{"formula": "NiPd₉Sn₂", "sg": "P4/mmm, #123", "xc": "HISS", "remark": "not the ground state; doubtful", "N(E) within ~0.4 eV of E_F [states/eV per atom]": 0.607}
{"formula": "As₃HfLaZn", "sg": "P2₁/m, #11", "case": "neutral Zn antisite on the As site (ZnAs) (next to 1 Hf, 2 La and 3 Zn), supercell size: 24 atoms", "xc": "r²SCAN+rVV10", "N(E) within ~0.4 eV of E_F [states/eV per atom]": 0.238}
{"formula": "Ir₃LaTi₂", "sg": "P4/mmm, #123", "xc": "GGA-PBEsol", "N(E) within ~0.4 eV of E_F [states/eV per atom]": 0.588, "max. Γ phonon freq. (computed cell) [1/cm]": 319.3}
{"formula": "CsCl-type iron monoaluminide", "case": "Ru-for-Al substitution (RuAl), 1-in-16 replacement", "xc": "DFT-LDA", "N(E) within ~0.4 eV of E_F [states/eV per atom]": 1.199, "spin polarization ratio near the Fermi energy [%]": -36.41, "largest local magnetic moment (spin contribution) [μ_B]": 0.633}
{"formula": "AlGaO₂Sr₆", "sg": "P4/mmm, #123", "case": "P4/mmm-type order, 33% pairs of dissimilar atoms", "xc": "HSE", "N(E) within ~0.4 eV of E_F [states/eV per atom]": 0.591}
{"formula": "OTiZr₃", "sg": "Pm3̄m, #221", "xc": "SG4", "N(E) within ~0.4 eV of E_F [states/eV per atom]": 0.918}
{"formula": "CrRhTa₂V₂", "sg": "P1̄, #2", "xc": "r²SCAN+rVV10", "N(E) within ~0.4 eV of E_F [states/eV per atom]": 0.711, "total-energy difference E − E(ordered Amm2) [meV atom⁻¹]": 27.15}
{"formula": "AuNiTe₄", "sg": "P2/m, #10", "case": "neutral Te vacancy (VTe) (4-fold site), supercell size: 24 atoms", "xc": "GGA-PBEsol", "N(E) within ~0.4 eV of E_F [states/eV per atom]": 0.533}
{"formula": "AlGaMo₄W₂", "sg": "Pmmm, #47", "xc": "r²SCAN", "N(E) within ~0.4 eV of E_F [states/eV per atom]": 0.402, "G_VRH [GPa]": 135.9, "Hill-averaged Young's modulus [GPa]": 345.4, "WMo₂Al–WMo₂Ga mixing energy (P42/mmc endmembers as reference) [meV atom⁻¹]": -0.856, "Hill-averaged Poisson ratio": 0.271, "longitudinal acoustic velocity (polycrystalline average) [km s⁻¹]": 6.102}
{"formula": "tetragonal rutile vanadium(IV) oxide", "xc": "PBEsol+SOC", "N(E) within ~0.4 eV of E_F [states/eV per atom]": 0.552, "largest local magnetic moment (spin contribution) [μ_B]": 1.028, "maximum magnitude of the site-projected orbital moment [μ_B]": 0.023}
{"formula": "Al₄AuGe₂Sr", "sg": "R3̄m, #166", "case": "neutral Au antisite on the Ge site (AuGe), supercell size: 32 atoms", "xc": "vdW-DF3-opt2", "N(E) within ~0.4 eV of E_F [states/eV per atom]": 0.249}
{"formula": "CGeSn₂", "sg": "P3m1, #156", "xc": "r²SCAN", "N(E) within ~0.4 eV of E_F [states/eV per atom]": 0.162}
{"formula": "La2Zn2GeSn", "sg": "Amm2", "xc": "optB88-vdW", "N(E) within ~0.4 eV of E_F [states/eV per atom]": 0.637}
{"formula": "Ag₂AlY", "sg": "Fm3̄m, #225", "case": "Au-for-Ag substitution (AuAg), 1-in-32 replacement", "xc": "HSE", "remark": "doubtful: the k-mesh, or the interpolation on it, may be too coarse", "N(E) within ~0.4 eV of E_F [states/eV per atom]": 0.402}
{"formula": "Cs₂F₅NaNbO", "sg": "I4mm, #107", "case": "Ta-for-Nb substitution (TaNb), 1-in-4 replacement", "xc": "r²SCAN", "N(E) within ~0.4 eV of E_F [states/eV per atom]": 0.279}
{"formula": "Al₅Co₄Rh", "sg": "P4/mmm, #123", "case": "Cu-for-Rh substitution (CuRh), 1-in-4 replacement", "xc": "GGA-PBEsol", "N(E) within ~0.4 eV of E_F [states/eV per atom]": 0.494}
{"formula": "Al₈IrNi₂PtRh₄", "sg": "Imm2, #44", "xc": "GGA-PBEsol", "N(E) within ~0.4 eV of E_F [states/eV per atom]": 0.456}
{"formula": "Mo₃S₄Se₄Ta", "case": "2D sheet", "xc": "r²SCAN", "N(E) within ~0.4 eV of E_F [states/eV per atom]": 0.303}
{"formula": "Au₂PtZn", "sg": "P4/mmm, #123", "case": "In-for-Au substitution (InAu), 1-in-16 replacement", "xc": "GGA-PBEsol", "N(E) within ~0.4 eV of E_F [states/eV per atom]": 0.204}
{"formula": "L12 CrPt3", "sg": "Pm-3m", "xc": "HSE", "remark": "doubtful: the cells may be in different spin or electronic states, so their differences needn't come from the stated change", "N(E) within ~0.4 eV of E_F [states/eV per atom]": 0.827, "spin polarization ratio near the Fermi energy [%]": 51.50, "largest local magnetic moment (spin contribution) [μ_B]": 3.480, "measured": "ordered moment = 2.88 μB (for Cr, polarized neutron diffraction)"}
{"formula": "Ta2Ni5Pd5", "sg": "Pmmm", "case": "-3% uniaxial strain along [010]", "xc": "r²SCAN", "N(E) within ~0.4 eV of E_F [states/eV per atom]": 0.737, "energy relative to the unstrained structure [meV atom⁻¹]": 6.579, "stress along the uniaxial loading direction (positive for tension) [GPa]": -5.030}
{"formula": "Ir₃Sc₅", "sg": "P1̄, #2", "xc": "GGA-PBEsol", "N(E) within ~0.4 eV of E_F [states/eV per atom]": 0.752}
{"formula": "W4BC", "sg": "P2/c", "xc": "r²SCAN", "N(E) within ~0.4 eV of E_F [states/eV per atom]": 0.419}
{"formula": "C₃P₂Ti₅", "sg": "R3̄m, #166", "case": "neutral Ti vacancy (VTi) (site 2 of 3), supercell size: 40 atoms", "xc": "GGA-PBEsol", "N(E) within ~0.4 eV of E_F [states/eV per atom]": 0.412}
{"formula": "CuNiO₂", "sg": "Pmmm, #47", "xc": "HISS", "N(E) within ~0.4 eV of E_F [states/eV per atom]": 0.209}
{"formula": "Ir₄RuSc₆", "sg": "Immm, #71", "xc": "r²SCAN", "N(E) within ~0.4 eV of E_F [states/eV per atom]": 0.432, "G_VRH [GPa]": 62.79, "Hill-averaged Young's modulus [GPa]": 164.5, "Sc₆Ir₅–Sc₆Ru₅ mixing energy (Immm endmembers as reference) [meV atom⁻¹]": -9.864, "Hill-averaged Poisson ratio": 0.310, "longitudinal acoustic velocity (polycrystalline average) [km s⁻¹]": 4.855}
{"formula": "tetragonal Mo5Si3", "sg": "I4/mcm", "case": "at 6 GPa", "xc": "r²SCAN", "N(E) within ~0.4 eV of E_F [states/eV per atom]": 0.589}
{"formula": "Ag₅Al₉Pd", "sg": "R3, #146", "case": "(101̄0)-plane biaxial strain: +1.2%", "xc": "GGA-PBEsol", "N(E) within ~0.4 eV of E_F [states/eV per atom]": 0.288, "energy relative to the unstrained structure [meV atom⁻¹]": 2.492, "average in-plane normal stress (+ tensile, − compressive) [GPa]": 1.870}
{"formula": "CuMnPt₁₂Ta₂", "sg": "I4/mmm, #139", "xc": "r²SCAN", "N(E) within ~0.4 eV of E_F [states/eV per atom]": 0.573, "spin polarization ratio near the Fermi energy [%]": 5.50, "largest local magnetic moment (spin contribution) [μ_B]": 4.150}
{"formula": "Ni4Sn3Sb", "sg": "C2/c", "xc": "optPBE-vdW", "N(E) within ~0.4 eV of E_F [states/eV per atom]": 0.479}
{"formula": "AgCaPdZn", "sg": "R3m, #160", "case": "Cu-for-Pd substitution (CuPd), 1-in-8 replacement", "xc": "HSE", "N(E) within ~0.4 eV of E_F [states/eV per atom]": 0.345}
{"formula": "Co₂NiTi₆W₃", "sg": "Cmmm, #65", "xc": "BLYP", "N(E) within ~0.4 eV of E_F [states/eV per atom]": 0.913}